First-principles data

crystal	symmetry	functional	result	measured
Ti6Ni2N	C2/m	r2SCAN	shear modulus of elasticity 60.4 GPa; E 161 GPa; Poisson's ratio σ 0.33; D_calc 5.51 g/cc; bulk modulus under hydrostatic loading 156 GPa; universal anisotropy index A^U 0.21	-
tetragonal CdIn2SiN4	I-42m	r2SCAN	shear modulus of elasticity 71 GPa; E 186 GPa	-
monoclinic Mg5Rh	C2/m	r2SCAN	shear modulus of elasticity 32.4 GPa; E 80.1 GPa; Poisson's ratio σ 0.24; D_calc 3.20 g/cc; bulk modulus under hydrostatic loading 48.2 GPa; universal anisotropy index A^U 3.4	-
BaAg8Zn4	I4/mmm	r2SCAN	shear modulus of elasticity 17.9 GPa; E 49.9 GPa; Poisson's ratio σ 0.39; D_calc 8.75 g/cc; bulk modulus under hydrostatic loading 77.8 GPa; universal anisotropy index A^U 1.8	-
CrNbSe4	P2/m	r²SCAN+rVV10	shear modulus of elasticity 19.0 GPa; E 48.2 GPa; Poisson's ratio σ 0.27; D_calc 5.71 g/cc; bulk modulus under hydrostatic loading 30.9 GPa; universal anisotropy index A^U 4.7	-
Mg5NiPd4	P4/mmm	r2SCAN	shear modulus of elasticity 41.5 GPa; E 110 GPa; Poisson's ratio σ 0.32; D_calc 6.58 g/cc; bulk modulus under hydrostatic loading 104 GPa; universal anisotropy index A^U 2.1	-
monoclinic Sr3Cu2Ga4	C2/m	r2SCAN	shear modulus of elasticity 21.7 GPa; E 56.4 GPa; Poisson's ratio σ 0.30; D_calc 5.19 g/cc; bulk modulus under hydrostatic loading 47.0 GPa; universal anisotropy index A^U 1.0	-
tetragonal Ca5Mg4Rh4	I4/m	r2SCAN	shear modulus of elasticity 24.8 GPa; E 64.5 GPa; Poisson's ratio σ 0.30; D_calc 4.08 g/cc; bulk modulus under hydrostatic loading 54.3 GPa; universal anisotropy index A^U 0.43	-
orthorhombic NiInGaO4	Imma	r²SCAN+U	shear modulus of elasticity 77.5 GPa; E 205 GPa; Poisson's ratio σ 0.32; D_calc 6.50 g/cc; bulk modulus under hydrostatic loading 189 GPa; universal anisotropy index A^U 0.12	-
rhombohedral NiReF6	R-3	r²SCAN+U	shear modulus of elasticity 28.7 GPa; E 68.2 GPa; Poisson's ratio σ 0.19; D_calc 5.94 g/cc; bulk modulus under hydrostatic loading 33.2 GPa; universal anisotropy index A^U 3.2	-
hexagonal SrInGaAs2	P6_3mc	r2SCAN	shear modulus of elasticity 36 GPa; E 89 GPa	-
La2Ir3Al9	Cmcm	r2SCAN	shear modulus of elasticity 81.9 GPa; E 203 GPa; Poisson's ratio σ 0.24; D_calc 7.46 g/cc; bulk modulus under hydrostatic loading 128 GPa; universal anisotropy index A^U 0.09	-
orthorhombic Sr5NbN4F2	Amm2	r2SCAN	shear modulus of elasticity 28.7 GPa; E 75.4 GPa; Poisson's ratio σ 0.31; D_calc 4.58 g/cc; bulk modulus under hydrostatic loading 66.4 GPa; universal anisotropy index A^U 0.60	-
monoclinic In4SnSe2S6	Cm	r²SCAN+rVV10	shear modulus of elasticity 22 GPa; E 58 GPa	-
orthorhombic Y3CoO6	Cmc2_1	r²SCAN+U	shear modulus of elasticity 59.1 GPa; E 156 GPa; Poisson's ratio σ 0.32; D_calc 5.28 g/cc; bulk modulus under hydrostatic loading 141 GPa; universal anisotropy index A^U 0.77	-
orthorhombic Ti3SnO8	Cmmm	r²SCAN+rVV10	shear modulus of elasticity 112 GPa; E 289 GPa	-
monoclinic AgMn6(P3O10)(P2O7)2	P2_1/m	r²SCAN+U	shear modulus of elasticity 38 GPa; E 102 GPa	-
hexagonal VFeB	P-62m	r2SCAN	shear modulus of elasticity 187 GPa; E 448 GPa; Poisson's ratio σ 0.20; D_calc 6.86 g/cc; bulk modulus under hydrostatic loading 249 GPa; universal anisotropy index A^U 0.24	-
hexagonal Ti4SiN3	P6_3/mmc	r2SCAN	shear modulus of elasticity 149 GPa; E 368 GPa; Poisson's ratio σ 0.24; D_calc 4.99 g/cc; bulk modulus under hydrostatic loading 232 GPa; universal anisotropy index A^U 0.10	-
AgZnIn2	Amm2	r2SCAN	shear modulus of elasticity 20.2 GPa; E 54.4 GPa; Poisson's ratio σ 0.35; D_calc 8.02 g/cc; bulk modulus under hydrostatic loading 55.4 GPa; universal anisotropy index A^U 0.88	-
triclinic NaTiSi2O6	-	r²SCAN+U	shear modulus of elasticity 60.6 GPa; E 155 GPa; Poisson's ratio σ 0.28; D_calc 3.35 g/cc; bulk modulus under hydrostatic loading 116 GPa; universal anisotropy index A^U 0.63	NaTiSi2O6 (C2/c): bulk modulus = 115.9 GPa (single crystal, high-pressure single-crystal X-ray diffraction)
tetragonal ordered Mg0.25Zn0.75Te	I-42m	r2SCAN	shear modulus of elasticity 21 GPa; E 55 GPa	-
Ta5Ru	C2/m	r2SCAN	shear modulus of elasticity 88.5 GPa; E 235 GPa; Poisson's ratio σ 0.33; D_calc 16.2 g/cc; bulk modulus under hydrostatic loading 225 GPa; universal anisotropy index A^U 0.05	-
orthorhombic Sc3IrSi3	Pnma	r2SCAN	shear modulus of elasticity 87.1 GPa; E 215 GPa; Poisson's ratio σ 0.23; D_calc 5.73 g/cc; bulk modulus under hydrostatic loading 135 GPa; universal anisotropy index A^U 0.07	-
rhombohedral Y6Co13Cu5	R-3m	PBEsol	shear modulus of elasticity 47 GPa; E 128 GPa	-
tetragonal Th4Co3Sb8	P-4m2	r²SCAN+rVV10	shear modulus of elasticity 50 GPa; E 128 GPa	-
orthorhombic Ti5Cu	Cmmm	r2SCAN	shear modulus of elasticity 44.5 GPa; E 118 GPa; Poisson's ratio σ 0.33; D_calc 5.13 g/cc; bulk modulus under hydrostatic loading 115 GPa; universal anisotropy index A^U 1.4	-
tetragonal YbCuSb2	P4/nmm	r2SCAN	shear modulus of elasticity 27.1 GPa; E 70.7 GPa; Poisson's ratio σ 0.30; D_calc 8.75 g/cc; bulk modulus under hydrostatic loading 59.1 GPa; universal anisotropy index A^U 0.82	-
monoclinic SrCaSb2As2	Pm	r²SCAN+rVV10	shear modulus of elasticity 26.6 GPa; E 66.5 GPa; Poisson's ratio σ 0.25; D_calc 5.31 g/cc; bulk modulus under hydrostatic loading 42.8 GPa; universal anisotropy index A^U 0.55	-
monoclinic MnPdAu	Cm	r2SCAN	shear modulus of elasticity 47.7 GPa; E 129 GPa; Poisson's ratio σ 0.35; D_calc 12.6 g/cc; bulk modulus under hydrostatic loading 142 GPa; universal anisotropy index A^U 1.6	-
trigonal Li6Gd2UN6	P-31m	r2SCAN	shear modulus of elasticity 75.7 GPa; E 187 GPa; Poisson's ratio σ 0.24; D_calc 6.50 g/cc; bulk modulus under hydrostatic loading 116 GPa; universal anisotropy index A^U 0.72	-
LiGeTaO5	P21/c	r2SCAN	shear modulus of elasticity 57.6 GPa; E 148 GPa; Poisson's ratio σ 0.29; D_calc 5.63 g/cc; bulk modulus under hydrostatic loading 113 GPa; universal anisotropy index A^U 1.2	-